DFT results

Task: estimate the perturbation theory (r²SCAN) result for Sc₃InO₆ (R3, #146) (temperature: 900, bands: hse06, carriers: electrons, doping: 19).
Answer: high-frequency dielectric constant ε_∞ used in the AMSET calculation 4.4

Task: estimate the r²SCAN result for SrZnO₂ (P3₁21, #152) (calculated at 300 K).
Answer: lattice thermal conductivity κ_L in the a direction 1.7 W/(m·K), κ_lat (b axis) 1.7 W/(m·K) and lattice part of the thermal conductivity along c 2.1 W/(m·K)

Task: estimate the r²SCAN result for RbLiCdS2 (I-4m2).
Answer: r2SCAN band gap without spin-orbit coupling 2.56 eV

Q: What does r²SCAN give for PdBiAs (P2₁3, #198)?
A: The total DOS at the Fermi energy calculated with SOC is 0.32 per eV per atom.

Task: estimate the r²SCAN result for orthorhombic Ca₂Sn.
Answer: electric field gradient V_zz at Sn 2.20 ×10²¹ V/m² and electric field gradient asymmetry η at the tin nucleus 0.49

Task: estimate the r²SCAN result for Ti3PtO (I4/mcm).
Answer: real part of the dielectric function at 633 nm -2.0 and imaginary part of the relative permittivity at 633 nm 17

Q: What does r²SCAN+SOC give for Pt(Ga) in SC16 GaAs (sublattice concentration 1/32) (remark: doubtful: it includes the strain energy of another functional's geometry)?
A: The substitutional energy is 1.13 eV.

Task: estimate the HSE06 result for Zr(Hf) in ordered Hf₀.₂₅Zr₀.₇₅O₂ (P1, #1).
Answer: charge-state transition level (2+/0) referenced to the VBM 0.68 eV and charge-state transition level (2+/0) under the CBM 4.87 eV

Q: What does HSE06 give for RbCrReO₆ (C2, #5)?
A: The calculated electronic band gap is 2.60 eV.

Task: estimate the r²SCAN+rVV10 result for NbMoTe4 (Pm).
Answer: plasma frequency ω_p 0.58 eV, v_F,rms 1.69 ×10⁵ m/s, figure of merit ρ_0λ 276 ×10⁻¹⁶ Ω m², minimum plasma energy ħω_p 0.48 eV, maximum Drude plasma frequency 0.64 eV and ρ_0λ along the best axis 215 ×10⁻¹⁶ Ω m²

Q: What does PBE0 give for BaH₂ (Pnma, #62)?
A: The E_form is -0.60 eV per atom.
Measurements on it find a formation enthalpy of -172 kJ/mol, or -0.594 eV/atom (α, PbCl2 type, 298 K).

Q: What does r²SCAN+rVV10 give for BiInS₂ (C2/m, #12) (remark: may be too low, without LO-TO splitting)?
A: The maximum phonon wavenumber is 330 cm-1.

Task: estimate the r²SCAN result for V₃W₂Si₃ (Ibam, #72).
Answer: density of states at the Fermi level 0.65 per eV per atom

Q: What does r²SCAN+rVV10 give for C₁₀H₂₀N₂O₆ (P2₁/c, #14)?
A: The mean Bader effective charge Q_B of C is 0.67 e, the mean Bader effective charge Q_B of H is 0.15 e, the mean Bader effective charge Q_B of O is -1.22 e and the mean Bader effective charge Q_B of N is -1.15 e.

Task: estimate the r²SCAN+rVV10 result for MgSnAsP (Cc, #9).
Answer: E_hull 2 meV atom⁻¹, E_coh 3.37 eV per atom, theoretical density 3.97 g/cm3 and ΔH_f (incl. SOC) -0.400 eV per atom

Q: What does HSE06 give for RaSrO₂ (R3̄m, #166)?
A: The calculated smallest direct gap is 3.84 eV, the bandgap calculated with spin–orbit coupling (SOC) is 3.70 eV and the calculated smallest direct gap including spin–orbit coupling (SOC) is 3.70 eV.

Q: What does HSE06 give for Alᵢ in a-Hf₁₆.₆₇Si₁₆.₆₇O₆₆.₆₇ (at.%) (site-averaged) (remark: this method missed its lab check; a learned potential made the glass)?
A: The vertical defect level above E_v, charge state +2 to +3 is 1.56 eV, the E_c − E_vert(+2→+3) is 4.37 eV, the vertical defect level above E_v, charge state +1 to +2 is 0.95 eV and the E_c − E_vert(+1→+2) is 4.99 eV.

Task: estimate the HSE06 with spin–orbit coupling result for Ba₂BiSbS₅ (Cmc2₁, #36).
Answer: thermopower S (undoped, a direction, 300 K) -84 uV/K, thermopower S (undoped, a direction, 600 K) -44 uV/K, thermopower S (undoped, a direction, 900 K) -51 uV/K, undoped b-axis Seebeck coefficient at room temperature -447 uV/K, undoped b-axis Seebeck coefficient at 600 K -295 uV/K and undoped b-axis Seebeck coefficient at 900 K -239 uV/K

Q: What does r²SCAN+rVV10 give for C₂H₁₂N₆O₆S₂Zn (Fdd2, #43)?
A: The electron effective mass along b is 1.2 m_e, the electron effective mass along [001] is 1.5 m_e and the m_e* along a is 2.6 m_e.

Q: What does r²SCAN give for ThGeSe (I4/mmm)?
A: The plasma frequency ω_p is 3.40 eV, the v_F,rms is 8.02 ×10⁵ m/s, the figure of merit ρ_0λ is 37.2 ×10⁻¹⁶ Ω m², the minimum plasma energy ħω_p is 0.99 eV, the maximum Drude plasma frequency is 4.11 eV and the ρ_0λ along the best axis is 26.0 ×10⁻¹⁶ Ω m².

Task: estimate the r²SCAN+rVV10 result for 1T-NbSe₂ (P3̄m1, #164).
Answer: average volume per atom 22.0 A^3/atom
As measured, NbSe2 (P-6m2) has a volume of 22.24 Å³/atom (diffraction).

Task: estimate the r²SCAN result for HfTi₄Bi₄ (I4/m, #87).
Answer: electric field gradient V_zz at Hf -13.3 ×10²¹ V/m², electric field gradient asymmetry η at the hafnium nucleus 0.00, magnitude of the Hf quadrupole coupling constant 1080 MHz, Hf NQR frequency ν_NQR (highest line) 231 MHz, electric field gradient V_zz at Ti -1.85 ×10²¹ V/m² and electric field gradient asymmetry η at the titanium nucleus 0.14

Task: estimate the rVV10 result for monoclinic L-histidine (C₆H₉N₃O₂).
Answer: E_form -0.36 eV per atom

Task: estimate the r²SCAN result for Ti₂RhIr₅ (Pbam, #55).
Answer: orbital-resolved DOS at E_F for Ti 3d (eV⁻¹ per Ti atom) 0.44, orbital-resolved DOS at E_F for Rh 4d (eV⁻¹ per Rh atom) 0.62 and orbital-resolved DOS at E_F for Ir 5d (eV⁻¹ per Ir atom) 0.68